We ran HSE06+D3(BJ) on SbScS₂Te in Cm and found that its formation energy is -1.17 eV per atom.

We ran r2SCAN on TlIn(CO₃)₂ in C2/c and found that its modulus of rigidity (G) is 17.7 GPa, its Young's modulus of elasticity is 48.2 GPa, its Poisson ratio (ν) is 0.36, its volumetric mass density is 5.46 g cm⁻³, its hydrostatic bulk modulus is 49.0 GPa and its universal anisotropy index A^U is 11.

When a neutral As vacancy in CuPt-ordered Ga₀.₅Al₀.₅As (3a site (0, 0, 0.62), As-rich conditions) is calculated with r2SCAN, the defect formation energy (no ionic relaxation) is 4.36 eV and the change in total magnetic moment is 1 μ_B.

When C20H24Mo2N2O8 in P-1 is calculated with HSE06, the calculated minimum vertical gap between the valence and conduction bands is 2.35 eV and the calculated band gap with SOC is 2.35 eV.

When BaSr3O4 in Pm-3m (at 2 GPa) is calculated with r2SCAN, the lowest zone-centre optic mode frequency (negative when imaginary) is 83.52 cm^-1, the mean κ_lat (T = 300 K) is 5.751 W/(m·K) and the lattice thermal conductivity (κ_xx + κ_yy + κ_zz)/3 at 300 K with one isotope per element is 5.763 W/(m·K).

When Ba₂MgGa₄Ge₃ in P4̄m2 is calculated with r2SCAN, the mean Ba Bader volume is 26.9 Å³, the mean Mg Bader volume is 8.4 Å³, the mean Ga Bader volume is 24.0 Å³ and the mean Ge Bader volume is 25.6 Å³.

When Na₃Sn₂ClF₆ in R3̄c is calculated with r2SCAN, the first-neighbor distance r(Sn–F) is 2.08 Å, the first-neighbor distance r(Na–F) is 2.27 Å and the first-neighbor distance r(Na–Cl) is 2.82 Å.

When Li₁₀MnFe₆(AsO₄)(PO₄)₇ in P1 is calculated with r2SCAN+U, the modulus of rigidity (G) is 43 GPa and the Young's modulus of elasticity is 111 GPa.

We ran r2SCAN with HSE06 band edges on the IrSn/diamond(111) metal-semiconductor junction (remark: this method failed its lab check) and found that its n-type SBH is 4.29 eV and its p-type SBH is 1.00 eV.

We ran r2SCAN on Sc₆FeP₂ in Pmc2₁ and found that its first-neighbor distance r(Sc–Fe) is 2.59 Å and its first-neighbor distance r(Sc–P) is 2.74 Å.

We ran r2SCAN on Sc₃MgZr₂ in P4/mmm and found that its Im ε_inter at ħω = 3 eV is 12 and its Im ε_inter at ħω = 5 eV is 5.3.

When CaO in P6₃/mmc (+0.75% equibiaxial strain in (0001)) is calculated with r2SCAN, the static dielectric constant ε_0 is 13.2. In the lab, unstrained CaO (Fm-3m) shows a static permittivity of 11.96.

When GaSiS3 in P-31m is calculated with r2SCAN+rVV10, the density of states effective mass for electrons is 1.8 m0, the effective density of states in the conduction band at 300 K is 5.9e+19 per cm³, the energy difference between the first and second conduction bands is 0.04 eV, the effective hole mass is 1.4 m0, the hole density-of-states effective mass is 5.9 m0 and the valence-band effective DOS at 300 K is 3.6e+20 per cm³.

When CaLaRh₂Al₄ in Amm2 is calculated with r2SCAN, the elastic tensor component C11 is 133 GPa, the elastic tensor component C12 is 78.3 GPa, the elastic tensor component C13 is 41.4 GPa, the elastic tensor component C22 is 162 GPa, the elastic tensor component C23 is 43.7 GPa and the elastic tensor component C33 is 82.0 GPa.

When MgPbS2 in Pmc21 is calculated with AM05, the electron band mass is 0.56 m0.

We ran PBEsol+DMFT at 600 K with a fixed double counting, paramagnetic on Zr₂VBi in I4/mcm (double counting: fixed, bands: pbesol, kelvin: 600) and found that its energy gap from paramagnetic DMFT is 0.0 eV, its max. long-lived local moment m_z (DMFT, PM phase) is 2.54 μ_B and its max. local √⟨m_z²⟩ (DMFT) is 3.00 μ_B.

We ran r2SCAN with the RPA's correction on a neutral Si vacancy in V₂SiC in P6₃/mmc and found that its RPA-corrected silicon vacancy formation energy is 1.17 eV.

We ran r2SCAN on ZnBe₃Se₄ in P4̄3m and found that its calculated E_g is 3.17 eV.

When Tm2S3 in Ia-3 is calculated with r2SCAN, the c_v at 298 K is 0.265 J g⁻¹ K⁻¹.

We ran HSE06 on YSc₂InN in P4/mmm (uniaxially strained by -0.75% along [110]) and found that its cell volume per atom is 19.1 Å3/atom.

When KAgZn₂F₆ in P4/mmm is calculated with r2SCAN, the cell volume per atom is 13.0 Å3/atom.

We ran r2SCAN on Ni₁₂Al₃Sb in P4/mmm and found that its electric field gradient V_zz at Sb is 6.27 ×10²¹ V/m², its asymmetry parameter η of the Sb EFG tensor is 0.00, its abs(C_Q) for Sb is 82.3 MHz and its max. NQR freq. (Sb) is 24.7 MHz.

When a N atom occupying an O lattice site in brannerite-type MgV₂O₆ (4i site at (0.31, 0, 0.44)) is calculated with r2SCAN with HSE06 band edges, the E_ZPL (electron capture, initial charge 0) is 2.24 eV, the lattice relaxation energy for electron capture by the 0 charge state is 0.80 eV, the average phonon energy ⟨ħω⟩ for electron trapping at a defect of charge 0 is 71 meV, the lower limit on the Huang–Rhys factor for electron capture by a center of charge 0 is 11.3, the classical barrier for nonradiative electron capture in the 0 charge state is 0.65 eV and the free-to-bound emission peak (radiative electron capture, initial q = 0) is 1.44 eV.

When SiSn in P63mc (+3% biaxial strain in the (0001) plane) is calculated with WC, the lowest zone-centre optic mode frequency (negative when imaginary) is 45.87 cm^-1.